Crystal, Space group, Case, Functional, Remark, Result, experiment
Be3WN4, "P-43m, cubic", -, r²SCAN, -, B0 198 GPa, -
InVF3, "C2/m, monoclinic", -, r2SCAN+U+rVV10, -, principal EFG component Vzz at the In site -13.4 ×10²¹ V/m²; quadrupole asymmetry parameter for indium 0.05; modulus of the indium nuclear quadrupole coupling e²Qq/h 250 MHz; In NQR frequency ν_NQR (highest line) 41.6 MHz; principal EFG component Vzz at the V site -2.36 ×10²¹ V/m²; quadrupole asymmetry parameter for vanadium 0.02, -
Mo3Rh2Co, "P-6m2, hexagonal", -, PBEsol, -, lowest zone-centre optic mode frequency (negative when imaginary) 74.55 cm^-1, -
Ba5AuAg4, "P4/mmm, tetragonal", -, PET-MAD-S 1.6 (machine-learned potential), -, formation energy from the elements -0.4 eV per atom, -
ordered Cd0.6Hg0.4S, "R3m, rhombohedral", "-3% uniaxial strain along [0001], other dimensions held", Stillinger-Weber (force field), -, lowest zone-centre optic mode frequency (negative when imaginary) 40.93 cm^-1, -
GeAs2Te4, "R-3m, rhombohedral", +1.2% biaxial strain in the (0001) plane, r2SCAN+rVV10, -, lowest zone-centre optic mode frequency (negative when imaginary) -76.87 cm^-1, -
scandium oxide chloride, "Pmmn, orthorhombic", "Zr at the Sc position, in the growth that favours it most", r2SCAN+rVV10 with HSE06 band edges, -, midgap formation energy -0.97 eV, -
Fe7PtN2, P4/mmm, -, r²SCAN, -, mass density 9.15 g cm⁻³; energy relative to competing phases 18 meV atom⁻¹; atomisation energy per atom 4.93 eV per atom; DOS at the Fermi level 0.44 per eV per atom, -
SrPdAgGe2, "I-4m2, tetragonal", -, r²SCAN, -, formation energy from the elements -0.5 eV per atom, -
In2F3, "C2/m, monoclinic", electron transport, r2SCAN + SOC, -, maximum power factor divided by relaxation time at 300 K 3.6 ×10¹⁰ W/(m K² s); maximum power factor divided by relaxation time at 600 K 10 ×10¹⁰ W/(m K² s); maximum power factor divided by relaxation time at 900 K 19 ×10¹⁰ W/(m K² s), -
CaMgSnCl6, P-31c, -, r2SCAN+rVV10, -, E above hull 39 meV atom⁻¹; atomisation energy per atom 3.75 eV per atom; mass density 2.80 g cm⁻³; formation energy E_f calculated with spin–orbit coupling (SOC) -2.042 eV per atom, -
barium chromate(VI), "I4_1/a, tetragonal", -, DSH, -, calculated largest energy gap near the Fermi level 6.088 eV; calculated energy gap between occupied and unoccupied states 6.088 eV, BaCrO4 (Pnma): band gap 2.63 eV
MgGa2F6, "C2/c, monoclinic", -, r²SCAN, -, E above hull 94 meV atom⁻¹; atomisation energy per atom 4.31 eV per atom; mass density 3.47 g cm⁻³, -
monolayer GeI2 stacked on monolayer In2Se3-tet, -, -, r2SCAN+rVV10 with HSE06 band edges, this method failed a lab check: barrier for holes, valence band step from GeI2 to In2Se3-tet 0.776 eV, -
amorphous ZrSiO4, -, "P on Si's site, mean over sites", HSE06, this method failed its lab check; a learned potential made the glass; only 1 of 6 sites gave a value, effective U for charge state 0 -1.83 eV, -
CoIrPd8, "Cmmm, orthorhombic", -, r²SCAN, -, maximum local moment m_max 2.36 μB; saturation magnetization 0.39 T; magnitude of the spin polarisation P at the Fermi energy 32 %; E(lowest non-FM order) − E(FM) 12 meV per magnetic atom, -
SrRuRh2Ga4, "R-3m, rhombohedral", -, r²SCAN, -, B0 101 GPa, -
InSb2Se, R3m, -, r2SCAN+rVV10, -, 11 component of the elastic stiffness tensor in Voigt notation 73.6 GPa; 12 component of the elastic stiffness tensor in Voigt notation 41.9 GPa; 13 component of the elastic stiffness tensor in Voigt notation 25.3 GPa; 33 component of the elastic stiffness tensor in Voigt notation 34.2 GPa; 44 component of the elastic stiffness tensor in Voigt notation 10.6 GPa; 14 component of the elastic stiffness tensor in Voigt notation 0.8 GPa, -
AlV2O4, "I4_1/amd, tetragonal", -, r2SCAN+U, -, NN Al–O separation 1.78 Å; NN V–O separation 2.06 Å, -
indium(III) phosphate, "I-4, tetragonal", -, PBEsol, without LO-TO splitting, highest Γ-point phonon frequency 1012 cm^-1, -
6H-Ba3SrTa2O9, -, -, r²SCAN, -, B0 92 GPa, -
C6H12Ga4O18P6, "P-1, triclinic", -, r2SCAN+rVV10, -, volume per atom 11 Å³/atom, volume 10.91 Å³/atom (diffraction)
SrPtIn4, "Cmcm, orthorhombic", -, r²SCAN, -, strontium 4d density of states at the Fermi energy per eV per strontium atom 0.30; platinum 5d density of states at the Fermi energy per eV per platinum atom 0.18; indium 5s density of states at the Fermi energy per eV per indium atom 0.061; indium 5p density of states at the Fermi energy per eV per indium atom 0.28, -
CsAg3VS4, "P-43m, cubic", -, HSE06, -, calculated E_gap 1.6 eV, -
Ba2Au6ZnGa, "R-3m, rhombohedral", -, r²SCAN, -, Ga 4s electron count per atom (filled states) 1.4; occupied Ga 4s band centre relative to EF -7.33 eV; Ga 4p electron count per atom (filled states) 2.9; occupied Ga 4p band centre relative to EF -3.48 eV, -
ErScS3, "Pnma, orthorhombic", -, r²SCAN, -, maximum Pockels coefficient r_max 0.00 pm/V; maximum n³r 0.00 pm/V; maximum electro-optic figure of merit n³r/ε (ε along the field) 0.00 pm/V, -
NaAlGe2O6, "C2/c, monoclinic", -, r2SCAN shifted to the HSE06 gap, -, index of refraction along a at a wavelength of 589 nm 1.64; refractive index along the b axis at 589 nm 1.64; refractive index along c* at a wavelength of 589 nm 1.65, -
CaLaZn10, "P6/mmm, hexagonal", -, r²SCAN, -, modulus of rigidity (G) 44 GPa; Young modulus 112 GPa, -
orthorhombic YSi(010) on a monoclinic Bi2Se3O10(110) substrate, -, -, r2SCAN+rVV10 with HSE06 band edges, this method failed a lab check: a barrier's change between two metals on one substrate, p-SBH 3.74 eV, -
Cs3AuGe4, Pmmn, -, r²SCAN, -, E above hull 0.0 meV atom⁻¹; atomisation energy per atom 2.97 eV per atom; mass density 4.99 g cm⁻³; formation energy E_f calculated with spin–orbit coupling (SOC) -0.345 eV per atom, -
Nb4Sb3Se4S4, "P-1, triclinic", (001) surface, r2SCAN+rVV10, -, specific surface energy 0.2 J/m2, -
PbC10N2H8Br2, C2/m, -, r2SCAN and r2SCAN+rVV10, -, optical dielectric constant 3.45; vibrational part of the static dielectric constant 2.90; refr. index 1.86; optical anisotropy Δn 0.237; sub-gap reflectivity R 0.090; electronic polarizability αe 32.9 Å³ per formula unit, -